Simulation summary

| compound | space group | system | functional | remark | result | experiment |
|---|---|---|---|---|---|---|
| Pd2LaBaP2 | P-3m1 | - | r²SCAN | - | formation energy -1.29 eV atom⁻¹ | - |
| C7H15ClN2O4 | P1 | - | r²SCAN+rVV10 | - | elastic modulus c11 26.1 GPa; elastic modulus c12 12.5 GPa; elastic modulus c13 14.0 GPa; elastic modulus c22 25.3 GPa; elastic modulus c23 14.1 GPa; elastic modulus c33 25.9 GPa | - |
| In6AsO12 | R-3 | - | r²SCAN | - | bulk modulus K 126 GPa | - |
| SrMgF4 | Cmcm | (001) surface, ending in half a plane of F over SrMgF, from the bulk band edges | HSE06 | - | surface ionization energy 9.57 eV | - |
| Y3MgZn4 | R-3m | - | r²SCAN | - | CIELAB lightness L* 77; a* 2; b* coordinate in CIELAB colour space -1; CIELAB chroma C* 2 | - |
| hexagonal SnFe3 | - | uniaxially strained by +1% along [1-100] | HSE06 | - | V/N 14.9 A^3/atom | unstrained SnFe3 (P63/mmc): volume 13.98 Å³/atom (diffraction) |
| FeNi4Li3O8 | P-1 | - | r²SCAN+U shifted to the HSE06 gap | - | theoretical absorption onset energy minus bandgap 0.65 eV; direct-transition absorption onset at α = 10 × 10⁴ cm⁻¹ 2.42 eV; α_direct at λ = 589 nm 0.00 per μm; η_max of an ideal 0.5 μm thick solar cell (direct transitions only) 11.7 % | - |
| NiCaSr | P2_1/m | - | r²SCAN+rVV10 | - | ħω_p 2.05 eV; square root of the mean-square Fermi velocity 2.63 ×10⁵ m/s; electrical resistivity times electron MFP 35.6 ×10⁻¹⁶ Ω m²; minimum unscreened plasma frequency 1.84 eV; maximum plasma frequency 2.19 eV; resistivity scaling figure of merit ρλ for the best axis 28.8 ×10⁻¹⁶ Ω m² | - |
| LaTeBr | Pnma | - | r²SCAN+rVV10 | - | energy above hull (E_hull) 0.0 meV/atom; cohesion energy 4.82 eV atom⁻¹; theoretical density 6.34 g/cm³; ΔEf with SOC -2.076 eV atom⁻¹ | - |
| WTe2 on TiNBr | - | - | HSE06 with r²SCAN's spin-orbit shift | unreliable, as it has next to no gap | theoretical bandgap of TiNBr 1.597 eV; theoretical bandgap of WTe2 1.139 eV | - |
| SnIn2CdAs4 | I-42m | - | r²SCAN+rVV10 | - | theoretical Eg (with SOC) 0.00 eV | - |
| NiGeTeO6 | P312 | start: r²SCAN | G₀W₀@r²SCAN | - | Eg (G0W0/r2SCAN) 3.86 eV; minimum direct quasiparticle gap within a single spin channel (G_0W_0, r²SCAN starting point) 3.89 eV; splitting between majority- and minority-spin conduction band minima in r²SCAN-based G0W0 0.00 eV; exchange splitting of the valence band maximum from G₀W₀ on top of r²SCAN 0.00 eV | - |